Computed values

HfNbC (#69) | PBEsol+DMFT | electronic heat capacity coefficient γ: 3.447 mJ/(mol K²)
stannite-type Cu2CdSnS4 | r2SCAN, harmonic, at constant volume | harmonic heat capacity at 298 K by r2SCAN: 183.2 J/(mol K)
CaNiAl5 (#123) | r²SCAN | energy above hull: 77 meV/atom | cohesive energy: 3.85 eV/atom | states at Fermi level: 0.27 per eV per atom | unenhanced Sommerfeld coefficient: 4.48 mJ/(mol K²) | density: 3.21 g/cm³
YFeSn3 (#38) | r²SCAN | energy above hull: 171 meV/atom | cohesive energy: 3.93 eV/atom | states at Fermi level: 0.43 per eV per atom | unenhanced Sommerfeld coefficient: 5.00 mJ/(mol K²) | density: 6.90 g/cm³ | formation energy with spin-orbit coupling: -0.214 eV/atom
Ti6HfAl (P-6m2) | PBEsol+DMFT | electronic heat capacity coefficient γ: 21.216 mJ/(mol K²)
TiNiP (#189) | r²SCAN | energy above hull: 40 meV/atom | cohesive energy: 5.33 eV/atom | states at Fermi level: 0.57 per eV per atom | unenhanced Sommerfeld coefficient: 4.05 mJ/(mol K²) | density: 6.15 g/cm³
Nb4SnB2S (#187) | r²SCAN | energy above hull: 3 meV/atom | cohesive energy: 6.30 eV/atom | states at Fermi level: 0.37 per eV per atom | unenhanced Sommerfeld coefficient: 6.96 mJ/(mol K²) | density: 7.36 g/cm³ | formation energy with spin-orbit coupling: -0.760 eV/atom
solid FeZn13 | r²SCAN | volume change on forming from the elements: -1.12 % | heat of formation: -12.7 kJ/mol | energy above competing phases: -12.7 kJ/mol
Bi (P-3m1) | r2SCAN with the coupling to phonons | Sommerfeld coefficient γ in r2SCAN: 0.32 mJ/(mol K²); vs experiment: Bi (R-3m): Sommerfeld coefficient 0.008 mJ/(mol K²)
Ti2MoAl (#225) | PBEsol+DMFT | electronic heat capacity coefficient γ: 8.660 mJ/(mol K²)
TiPd3Zn2 (#123), (101)-oriented surface, 11.0 Å film | PBEsol+DMFT | electronic heat capacity coefficient γ: 16.266 mJ/(mol K²)
ScZr6N8 (#225) | r²SCAN | energy above hull: 28 meV/atom | cohesive energy: 7.00 eV/atom | states at Fermi level: 0.16 per eV per atom | unenhanced Sommerfeld coefficient: 5.5 mJ/(mol K²) | density: 6.25 g/cm³
SrAuO2 (#123) | GGA-PBEsol | lowest optical phonon at the zone centre (negative if imaginary): 47.23 cm⁻¹ | mean linear thermal expansion coefficient at 300 K: 19.79 10⁻⁶/K | thermal expansion coefficient across the c axis at 300 K: 8.091 10⁻⁶/K | thermal expansion coefficient along the c axis at 300 K: 43.19 10⁻⁶/K | mean Grüneisen parameter at 300 K: 2.255 | heat capacity at constant pressure at 300 K: 95.20 J/(mol K)
Pd3B (#182) | r²SCAN | energy above hull: 14 meV/atom | cohesive energy: 4.87 eV/atom | states at Fermi level: 0.34 per eV per atom | unenhanced Sommerfeld coefficient: 3.24 mJ/(mol K²) | density: 10.33 g/cm³; vs experiment: Pd3B (Pnma): density 10.925 g/cm³ (X-ray)
Nb3Hf3GeSi2 (#189) | PBEsol+DMFT | electronic heat capacity coefficient γ: 11.781 mJ/(mol K²)
Ca2RuInN (P4/mmm) | r²SCAN | energy above hull: 83 meV/atom | cohesive energy: 4.12 eV/atom | states at Fermi level: 0.26 per eV per atom | unenhanced Sommerfeld coefficient: 3.05 mJ/(mol K²) | density: 5.27 g/cm³
CoCu8 (I4/mmm) | PBEsol+DMFT | electronic heat capacity coefficient γ: 48.186 mJ/(mol K²)
rocksalt SrO | r²SCAN | mean linear thermal expansion coefficient at 300 K: 12.13 10⁻⁶/K | mean Grüneisen parameter at 300 K: 1.588 | heat capacity at constant pressure at 300 K: 45.48 J/(mol K) | entropy at 298.15 K: 54.00 J/(mol K); vs experiment: linear thermal expansion coefficient 14.2 10⁻⁶/K (rock salt), Grüneisen parameter 1.68 (NaCl structure, from thermal data), heat capacity 45.8 J/(mol K) (300 K), standard entropy 54.4 J/(mol K) (298.15 K, evaluated compilation)
CaTe2O5 (P21/c) | r²SCAN | isochoric heat capacity (50 K): 36.8 J/(mol K) | isochoric heat capacity (100 K): 77.6 J/(mol K) | isochoric heat capacity (200 K): 129.6 J/(mol K) | isochoric heat capacity (298 K): 156.8 J/(mol K) | isochoric heat capacity (600 K): 185.6 J/(mol K) | isochoric heat capacity (1000 K): 194.4 J/(mol K)
ZrNiSi4 (#166) | r²SCAN | lowest optical phonon at the zone centre (negative if imaginary): 126.8 cm⁻¹ | mean linear thermal expansion coefficient at 300 K: 8.521 10⁻⁶/K | thermal expansion coefficient across the c axis at 300 K: 7.951 10⁻⁶/K | thermal expansion coefficient along the c axis at 300 K: 9.659 10⁻⁶/K | mean Grüneisen parameter at 300 K: 1.546 | heat capacity at constant pressure at 300 K: 131.04 J/(mol K)
Tl3HgSe2 (C2/m) | r2SCAN+rVV10 | energy above hull: 48 meV/atom | cohesive energy: 2.52 eV/atom | states at Fermi level: 0.28 per eV per atom | unenhanced Sommerfeld coefficient: 3.90 mJ/(mol K²) | density: 9.42 g/cm³ | formation energy with spin-orbit coupling: -0.277 eV/atom
MoGeSi (F222) | PBEsol+DMFT | electronic heat capacity coefficient γ: 1.551 mJ/(mol K²)
Co8Ge (#139) | r²SCAN | energy above hull: 48 meV/atom | cohesive energy: 4.61 eV/atom | states at Fermi level: 0.63 per eV per atom | unenhanced Sommerfeld coefficient: 13.32 mJ/(mol K²) | density: 9.00 g/cm³
Y6CuSe3S2 (#12) | r²SCAN | energy above hull: 0.0 meV/atom | cohesive energy: 5.35 eV/atom | states at Fermi level: 0.35 per eV per atom | unenhanced Sommerfeld coefficient: 9.8 mJ/(mol K²) | density: 5.39 g/cm³
MoAlGe (#153) | r²SCAN | energy above hull: 0.0 meV/atom | cohesive energy: 4.63 eV/atom | states at Fermi level: 0.65 per eV per atom | unenhanced Sommerfeld coefficient: 4.59 mJ/(mol K²) | density: 7.26 g/cm³
cinnabar-type HgSe | a learned potential, harmonic, on a structure that the potential relaxed and DFT didn't | ratio of the lowest phonon gap's upper edge to its lower (1 if there is no gap) by a learned potential: 1.26 | zero-point energy by a learned potential: 19.8 meV per atom | vibrational entropy at 298 K by a learned potential: 96.8 J/(mol K); vs experiment: HgSe (α, F-43m): standard entropy 103.3 J/(mol K) (298.15 K, second-law value from vapour pressure)
V2Ru (#164), (0001)-oriented surface, 13.3 Å film | PBEsol+DMFT | electronic heat capacity coefficient γ: 7.104 mJ/(mol K²)
Ir4Ni (#166) | PBEsol+DMFT | electronic heat capacity coefficient γ: 15.700 mJ/(mol K²)
Fe4Co3Ir (#123) | r²SCAN | energy above hull: 13 meV/atom | cohesive energy: 5.20 eV/atom | states at Fermi level: 0.49 per eV per atom | unenhanced Sommerfeld coefficient: 9.28 mJ/(mol K²) | density: 10.2 g/cm³ | formation energy with spin-orbit coupling: -0.200 eV/atom
LaAu (Cmcm) | r²SCAN | isochoric heat capacity (50 K): 33.0 J/(mol K) | isochoric heat capacity (100 K): 44.6 J/(mol K) | isochoric heat capacity (200 K): 48.4 J/(mol K) | isochoric heat capacity (298 K): 49.2 J/(mol K) | isochoric heat capacity (600 K): 49.8 J/(mol K) | isochoric heat capacity (1000 K): 49.8 J/(mol K)
Ru2AuGa4 (#139) | PBEsol+DMFT | electronic heat capacity coefficient γ: 8.939 mJ/(mol K²)
Fe9Al2Pt (#164), on the lattice of Fe9Al2In | PBEsol+DMFT | electronic heat capacity coefficient γ: 278.4 mJ/(mol K²)